Calculated properties

r2SCAN+rVV10 predicts that SbSe5Y5 (C2/m, no. 12) has a volume of 26.8 Å³ per atom.

r²SCAN predicts that As3CaCu2Ta (C2, no. 5) has a volume of 21.5 Å³ per atom.

GFN1-xTB (tight binding) gives BiGaIn4P4 (R3m, no. 160) a volume of 28.1 Å³ per atom.

SevenNet-l3i5 (machine-learned potential) predicts that FeCoSe3 (Cmc21) has a volume of 16.0 Å³ per atom.

r2SCAN+SOC gives SeSiZn (P3m1, no. 156) a volume of 18.4 Å³ per atom.

As measured, C2H8N2 (P21/c) at ambient pressure has a volume of 6.70 Å³/atom (296 K, diffraction). rVV10 gives C2H8N2 (P2_1/c, no. 14) (at 2 GPa) a volume of 6.3 Å³ per atom.

r2SCAN+rVV10 predicts that ordered GeTe0.5Se0.5 (Pmc2_1, no. 26) has a volume of 25.4 Å³ per atom.

As measured, YN (Fm-3m) has a volume of 14.65 Å³/atom (diffraction). r²SCAN predicts that B1 yttrium nitride has a volume of 14.7 Å³ per atom.

r²SCAN predicts that CaCoGe2 (Cmcm) has a volume of 18.1 Å³ per atom.

In the lab, RbCuO (I4/mmm) shows a volume of 22.04 Å³/atom (diffraction). PBEsol predicts that RbCuO (I4/mmm) has a volume of 21.4 Å³ per atom.

In experiments on AlBi2BrCl4Se2 (P-1), the volume is 28.38 Å³/atom (293 K, diffraction). r2SCAN+rVV10 predicts that AlBi2BrCl4Se2 (P-1, no. 2) has a volume of 27.7 Å³ per atom.

Experimentally, KCuF3 (I4/mcm) has a volume of 13.48 Å³/atom (diffraction). r²SCAN gives perovskite KCuF3 (I4/mcm) a volume of 13.3 Å³ per atom.

r²SCAN gives BaPdPtGa3 (Cmcm) a volume of 23.0 Å³ per atom.

r²SCAN predicts that Al8IrZr2 (P4/mmm, no. 123) has a volume of 17.1 Å³ per atom.

In experiments on unstrained PdTi (Pm-3m), the volume is 16.08 Å³/atom (diffraction). PBEsol predicts that B19 PdTi (-1.2% biaxial strain in the (100) plane) has a volume of 14.9 Å³ per atom.

PBEsol gives BaIr2Ga5 (Immm) a volume of 19.4 Å³ per atom.

PBEsol gives CuHf2Pd (P2_1/m, no. 11) (4 + 4 superlattice) a volume of 17.0 Å³ per atom.

As measured, AgF11NaZr2 (P-1) has a volume of 14.99 Å³/atom (diffraction). r²SCAN predicts that AgF11NaZr2 (P-1, no. 2) has a volume of 14.9 Å³ per atom.

r2SCAN+rVV10 predicts that MgZnNiPtS4 (P-1) has a volume of 18.3 Å³ per atom.

r2SCAN-L gives Ge3Hf4Ru8Sn (Pm-3m, no. 221) a volume of 15.6 Å³ per atom.

Experimentally, Ge3Li8Zn2 (R3c) has a volume of 15.49 Å³/atom (diffraction). r²SCAN predicts that Ge3Li8Zn2 (R-3c, no. 167) has a volume of 15.1 Å³ per atom.

HSE06 gives BiGa4Sb3 (P-43m, no. 215) a volume of 29.7 Å³ per atom.

Experiment gives unstrained BP (F-43m) a volume of 11.68 Å³/atom (diffraction). r2SCAN0 predicts that wurtzite boron phosphide (+1% biaxial strain in the (10-10) plane) has a volume of 11.7 Å³ per atom.

Experiment gives Ni2SnTi (Fm-3m) a volume of 14.11 Å³/atom (diffraction). r²SCAN gives Ni2SnTi (Cmcm, no. 63) a volume of 14.3 Å³ per atom.